We ran HSE on Ac2SiBr2 (P-3m1) and found that its calculated least direct gap is 0.88 eV, its calculated band gap with spin-orbit coupling is 0.80 eV and its calculated least direct gap with spin-orbit coupling is 0.80 eV. When Ca2PaScBi4 (P2/m) is calculated with HSE, the calculated least direct gap is 0.38 eV and the calculated band gap with spin-orbit coupling is 0.00 eV. We ran HSE on MnAlF5 (Cmcm) and found that its calculated least direct gap is 6.07 eV, its density is 3.44 g/cm³ and its energy above competing phases is 8 meV/atom. In the lab, MnAlF5 (Ama2) shows a density of 3.52 g/cm³ (pycnometry). When EuMg5Bi2Sb2 (P-3m1) is calculated with HSE, the calculated least direct gap is 0.92 eV. We ran HSE on SrCuV2O7 (Pnma) and found that its calculated least direct gap is 3.97 eV. We ran HSE on FrAmF6 (R-3) and found that its calculated least direct gap is 3.87 eV. When K2Ag2SnTe4 (Fmm2) is calculated with HSE, the calculated least direct gap is 0.99 eV, the calculated band gap with spin-orbit coupling is 0.99 eV and the calculated least direct gap with spin-orbit coupling is 0.99 eV. When Ba3Er2O5F2 (I4/mmm) is calculated with r²SCAN (remark: 4f levels left out), the calculated least direct gap is 4.26 eV. We ran HSE on FrTiTe2 (C2/c) and found that its calculated least direct gap is 2.00 eV and its calculated band gap with spin-orbit coupling is 1.87 eV. We ran HSE on C19H11N3 (P-1) and found that its calculated least direct gap is 2.51 eV and its calculated band gap with spin-orbit coupling is 2.47 eV. When Bi2(SO4)3 (C2/c) is calculated with HSE, the calculated least direct gap is 5.84 eV, the calculated band gap with spin-orbit coupling is 4.61 eV and the calculated least direct gap with spin-orbit coupling is 4.72 eV. When Ba3Mn4Zn3As4Te4 (I-4m2) is calculated with HSE, the calculated least direct gap is 1.22 eV and the calculated band gap with spin-orbit coupling is 1.13 eV. When KSrBiHfO6 (F-43m) is calculated with HSE, the calculated least direct gap is 3.28 eV. We ran r2SCAN+rVV10 on ZnGeF4 (P-1) and found that its calculated least direct gap is 4.36 eV. When Sb2Si2Te5 (P-3m1) is calculated with HSE, the calculated least direct gap is 0.30 eV. When Gd2W2O9 (Cmcm) is calculated with HSE, the calculated least direct gap is 3.64 eV and the calculated band gap with spin-orbit coupling is 3.49 eV. When CsK2Tl3I6 (C2/m) is calculated with r2SCAN+rVV10, the calculated least direct gap is 3.32 eV and the calculated band gap with spin-orbit coupling is 2.94 eV. We ran B3LYP on chalcopyrite CuAlS2 and found that its calculated least direct gap is 3.36 eV. As measured, it has a band gap of 3.5 eV (chalcopyrite, 298 K). When YIn4Br7 (C2/m) is calculated with HSE, the calculated least direct gap is 2.97 eV and the calculated band gap with spin-orbit coupling is 2.57 eV. We ran GW (G0W0@r2SCAN) on BiGaSe3 (Ama2) and found that its calculated least direct gap is 2.25 eV, its quasiparticle weight at valence top is 0.76, its quasiparticle weight at conduction bottom is 0.78, its calculated band gap with spin-orbit coupling is 1.84 eV and its calculated least direct gap with spin-orbit coupling is 1.92 eV. We ran HSE on BaUPO2 (Cmcm) and found that its calculated least direct gap is 1.33 eV. We ran HSE on C8H7BrO2Ru (P-1) and found that its calculated least direct gap is 3.76 eV and its calculated band gap with spin-orbit coupling is 3.72 eV. When BaF2 (P63/mmc) is calculated with HSE, the calculated least direct gap is 8.17 eV and the calculated band gap with spin-orbit coupling is 7.99 eV. In experiments on BaF2 (Fm-3m), the smallest direct gap is 11.0 eV (far-UV reflectance). In experiments on BaF2 (fluorite, Fm-3m), the band gap is 10.59 eV (low temperature). When PrCoIrO6 (P312) is calculated with HSE (remark: 4f levels left out), the calculated least direct gap is 1.92 eV.